Calculated properties

According to GGA-PBEsol, RuCoAl2 (#123) (+2.25% [110]/[001] shear strain) has a lowest zone-center optical phonon frequency (negative if imaginary) of 182.7 cm-1.
At the r²SCAN level, Hf3Os3BeSi2 (#189) shows a volume per atom of 14.8 Å3/atom.
According to GGA-PBE, ScHf2C3 (#164) has an average DOS within approximately ±0.4 eV of the Fermi level of 0.323 states/eV per atom.
In experiments on NbB (Cmcm), the density is 7.6 g/cm³ (orthorhombic, theoretical density) and a = 3.298, b = 8.724, c = 3.166 Å (diffraction, on the paper's own axes). According to GGA-PBEsol, CrB-type NbB (Cmcm) has a mass density of 7.674 g/cm³, an avg. NN distance rNN of 2.136 angstrom, a cell length a of 3.277 angstrom, a unit cell dimension b of 8.690 angstrom, a lattice constant c of 3.153 angstrom and a mean distance d_avg of the 7 nearest atoms from the Nb site of 2.426 angstrom.
Measurements on unstrained KMgF3 (Pm-3m) find a thermal conductivity of 10 W/(m K) (295 K). According to GGA-PBEsol, perovskite KMgF3 ((001) in-plane biaxial strain of +0.8%) has a lowest zone-center optical phonon frequency (negative if imaginary) of 137.8 cm-1, an average κL at 300 K of 5.676 W/(m·K), a κL perpendicular to c at 300 K of 5.471 W/(m·K), a κph ∥ c at 300 K of 6.086 W/(m·K) and an average lattice thermal conductivity of the isotopically pure crystal at 300 K of 5.723 W/(m·K).
According to r²SCAN, CsPdTl (#129) has a formation energy per atom of -0.20 eV per atom.
At the a learned potential, Reuss's bound at 300 K, on a structure that the potential relaxed and DFT didn't level, InMo3Te3 (P63/m) shows a MLFF Reuss bound on the bulk modulus at T = 300 K of 33.5 GPa.
According to G0W0@r2SCAN, Cs3PO3S (#11) has a computed Eg,dir − Eg (G0W0, no excitonic effects) of 0.00 eV.
According to r2SCAN+rVV10, Rb5NaC36F6 (#6) (spin-restricted) has a formation energy per atom of -0.70 eV per atom.
According to r2SCAN+rVV10, KYSiS4 (#4) has a total magnetic moment per atom of 0.00 μB/atom.
According to spin-polarised G0W0@HSE06 (with PBE+U's spin-orbit coupling added), Cs2CrF6 (#225) (start: HSE06) has a G0W0(HSE06) quasiparticle gap including SOC of 5.15 eV, a conduction-band-edge exchange splitting ΔEex (G₀W₀/HSE06 + SOC) of 1.36 eV and an energy of the lowest unoccupied d state above the CBM (G0W0 on HSE06, with SOC) of 0.00 eV.
At the r²SCAN level, rock-salt LuS (Fm-3m) shows a total EPC strength λ of 0.894 and a conduction-electron mean free path at 300 K of 3.539 nm.
Experimentally, Na3MoCl6 (P-31c) has a volume of 25.05 Å³/atom (293 K, diffraction). At the GGA-PBE level, Na3MoCl6 (#163) shows a volume per atom of 26.1 Å3/atom.
In the lab, TaN (P-62m) shows a resistivity of 128 μΩ cm (ε). According to r²SCAN, TaN (#189) has an electron-phonon resistivity at 300 K of 11.3 uOhm cm.
According to optB86b-vdW, ordered In0.5Al0.5As (#160) has a mass density of 4.70 g/cm³ and an energy relative to the most stable decomposition products of 27 meV/atom.
At the r2SCAN+rVV10 level, BaBeI4 (#125) shows a mass density of 4.80 g/cm³ and an atomisation energy per atom of 3.29 eV per atom.
According to r2SCAN+rVV10, LiSbTe2 (R-3m) has a formation energy per atom of -0.50 eV per atom.
According to GGA-PBEsol, TaMoCS (#156) has a formation energy per atom of -0.48 eV per atom.
According to r2SCAN, InAs with 47% GaAs, doped with 10^19.2 cm⁻³ Be, grown at 900 °C with anion share 0.8 and 10^−1 bar of hydrogen, annealed at 400 °C has a log10 hole carrier concentration (cm-3) of 19.20, a log₁₀ of the charge carried by compensating defects in e per cm³ of 15.94, a log10 concentration at the solubility limit (at./cm³) of 20.06 and a supersaturation of the dopant of -0.381 eV.
At the r²SCAN level, Ag4Zr2Si3O12 (#167) shows a mass density of 5.31 g/cm³ and an atomisation energy per atom of 5.73 eV per atom.
According to r²SCAN, MnVSe2 (R3m) has a mass density of 5.11 g/cm³, an energy relative to the most stable decomposition products of 91 meV/atom and an atomisation energy per atom of 4.15 eV per atom.
According to GGA-PBE, a neutral missing oxygen atom (V_O) (site 6 of 8) in Be2Al3GaO8 (#6) (calculated in a cell of 42 atoms) has an average outward displacement of the defect's nearest neighbors of -0.079 angstrom and a maximum atomic displacement in the host lattice of 0.095 angstrom.
According to SevenNet-0+D3(BJ) (machine-learned potential), a 2D slab of GeAsSe (#52) (1L) has an energy of cleavage of 0.35 J m-2.
According to vdW-DF-C09, InBPSb (#160) ((0001) in-plane biaxial strain of +1.5%) has a volume per atom of 22.7 Å3/atom.